Computed values

CsBi₄Te₆ (space group C2/m, No. 12), structure relaxed with r2SCAN+rVV10 | G0W0 from r2SCAN | theoretical minimum vertical gap between the valence and conduction bands: 0.79 eV; vs lab value: band gap 0.1 eV (powder, 295 K, infrared diffuse reflectance)
Cu₄MgNb₂Te₈ (space group I4̄2m, No. 121) | HSE | theoretical minimum vertical gap between the valence and conduction bands: 1.77 eV
Rb₃CeAc₂S₆ (space group C2/m, No. 12) | HSE | theoretical minimum vertical gap between the valence and conduction bands: 3.24 eV
Ag₆Si₂O₇ (space group P2/c, No. 13) | HSE | theoretical minimum vertical gap between the valence and conduction bands: 1.76 eV | theoretical band gap with SOC: 1.44 eV
LiSbF₆ (space group R3̄, No. 148) | r²SCAN | theoretical minimum vertical gap between the valence and conduction bands: 6.25 eV | theoretical band gap with SOC: 6.25 eV
Cs₂Rb₂BeSb₂ (space group R3̄m, No. 166) | HSE | theoretical minimum vertical gap between the valence and conduction bands: 1.65 eV | theoretical band gap with SOC: 1.47 eV | theoretical direct gap E_g,dir with spin-orbit coupling included: 1.47 eV
Rb₂Mn₃Te₄ (space group Ibam, No. 72) | HSE | theoretical minimum vertical gap between the valence and conduction bands: 2.90 eV
scheelite SrWO₄ | HSE | theoretical minimum vertical gap between the valence and conduction bands: 6.07 eV | theoretical band gap with SOC: 6.03 eV
Na₂GeOS₂ (space group Cmc2₁, No. 36) | HSE | theoretical minimum vertical gap between the valence and conduction bands: 4.09 eV | theoretical band gap with SOC: 3.68 eV
CuMgP2O7 (space group P-1) | r2SCAN+U | theoretical minimum vertical gap between the valence and conduction bands: 2.67 eV
Ca₄Ta₂O₉ (space group P3̄c1, No. 165) | r2SCANh | theoretical minimum vertical gap between the valence and conduction bands: 6.01 eV | ρ: 5.50 g/cm³ | formation energy ΔE_cp relative to the most competing phases: 15 meV atom⁻¹
orthorhombic LaGaO₃ (space group Pnma, No. 62) | r²SCAN | theoretical minimum vertical gap between the valence and conduction bands: 4.43 eV | theoretical band gap with SOC: 4.31 eV; vs lab value: band gap 4.4 eV, band gap 4.4 eV (orthorhombic perovskite)
LaMg₃P₃ (space group R3̄, No. 148) | r²SCAN | theoretical minimum vertical gap between the valence and conduction bands: 1.96 eV
SrY₂Se₄ (space group Pnma, No. 62) | r2SCAN+rVV10 | theoretical minimum vertical gap between the valence and conduction bands: 1.78 eV
PdCr(NH3)4O4 (space group I41/amd) | HSE | theoretical minimum vertical gap between the valence and conduction bands: 4.08 eV | theoretical band gap with SOC: 3.98 eV
Ruddlesden-Popper K₃Ni₂F₇ | HSE | theoretical minimum vertical gap between the valence and conduction bands: 6.32 eV